Simulation summary

We ran r²SCAN+rVV10 on PdLaAs (P63/mmc) and found that its mean atomic volume is 22.1 Å^3/atom.
When hexagonal WC (P-6m2) (+3% biaxial strain in the (0001) plane) is calculated with SevenNet-0 (machine-learned potential), the mean atomic volume is 11.0 Å^3/atom. Measurements on unstrained WC (P-6m2) find a volume of 10.38 Å³/atom (diffraction).
When B2 PdBe (Pm-3m) is calculated with PET-OMAD-S (machine-learned potential), the mean atomic volume is 11.0 Å^3/atom. Experiment gives PdBe (Pm-3m) a volume of 11.13 Å³/atom (diffraction).
We ran GGA-PBEsol on Tc4W3Zr (Im-3m) and found that its mean atomic volume is 15.3 Å^3/atom.
When wurtzite cadmium telluride (P63mc) is calculated with Stillinger-Weber (force field), the mean atomic volume is 34.0 Å^3/atom. In the lab, CdTe (F-43m) shows a volume of 34.01 Å³/atom (diffraction).
When titania (TiO2) (Pnma) is calculated with r²SCAN, the mean atomic volume is 16.7 Å^3/atom. Experiment gives TiO2 (P42/mnm) a volume of 10.40 Å³/atom (diffraction).
When AlH3 (R-3c) (at 1.5 GPa) is calculated with DFT-LDA, the mean atomic volume is 7.5 Å^3/atom. In experiments on AlH3 (Pnnm) at ambient pressure, the volume is 9.52 Å³/atom (293 K, diffraction).
We ran r²SCAN on Zr2SeS2 (Cc) and found that its mean atomic volume is 21.1 Å^3/atom.
When Cd2Ba (Imma) is calculated with rev-vdW-DF2, the mean atomic volume is 31.2 Å^3/atom.
When IrRhSc2 (Fm-3m) is calculated with r²SCAN, the mean atomic volume is 16.6 Å^3/atom.
We ran r²SCAN+rVV10 on Ga3Zn3Rb2As6 (R32) and found that its mean atomic volume is 24.4 Å^3/atom.
We ran r²SCAN on AlAuHf (P4122) (spin-restricted) and found that its mean atomic volume is 17.5 Å^3/atom.
When Nd3O4Cl (Pmma) is calculated with r²SCAN, the mean atomic volume is 16.4 Å^3/atom.
We ran MS2 on Sn2Ge (Fm-3m) and found that its mean atomic volume is 26.7 Å^3/atom.
When zinc-blende CdS (F-43m) (-1.5% biaxial strain in the (111) plane) is calculated with PET-MAD-S 1.6 (machine-learned potential), the mean atomic volume is 25.0 Å^3/atom. In the lab, unstrained CdS (F-43m) shows a volume of 24.81 Å³/atom (diffraction).
When TiAg (P4/nmm) is calculated with GGA-PBEsol, the mean atomic volume is 16.4 Å^3/atom. Experiment gives TiAg (P4/mmm) a volume of 17.17 Å³/atom (diffraction).
We ran rSCAN on Pb2SnLa (P4/mmm) and found that its mean atomic volume is 29.4 Å^3/atom.
When ordered Rb0.4Na0.6N3 (P-1) is calculated with r²SCAN, the mean atomic volume is 16.4 Å^3/atom.
When ScRhZnSn (F-43m) is calculated with r²SCAN, the mean atomic volume is 17.0 Å^3/atom.
We ran HSE on Th2ZrO6 (Cm) and found that its mean atomic volume is 13.4 Å^3/atom.
We ran r²SCAN on Mg2AlSi2N5 (P1) and found that its mean atomic volume is 10.5 Å^3/atom.
We ran r²SCAN on Na2TlLuO4 (P2/m) and found that its mean atomic volume is 13.3 Å^3/atom.
We ran r²SCAN on Ca2Sn3O8 (C2/m) and found that its mean atomic volume is 13.8 Å^3/atom.
We ran r²SCAN on Ir3Zr4Sc2Y (P4/mbm) and found that its mean atomic volume is 21.7 Å^3/atom.